Compound; Space group; Theory; Spin moment per Fe atom [μ_B]; measured
α-Fe2O3; -; r²SCAN0; 4.02; ordered moment = 5 μB (α, corundum, for Fe, approximate, neutron diffraction)
schreibersite (Fe3P); -; revPBE+D3; 2.12; ordered moment = 1.84 μB (Fe3P type, for Fe, Fe(II) site, neutron diffraction)
B20 FeGe; -; LDA; 0.00; ordered moment = 1 μB (for Fe)
CaFe4Sb12; Im-3; revPBE+D3; 0.55; -